He has no positive atomic electron affinity: its atomic anion is unbound. The atomic electron affinity of Lu is 0.24 eV.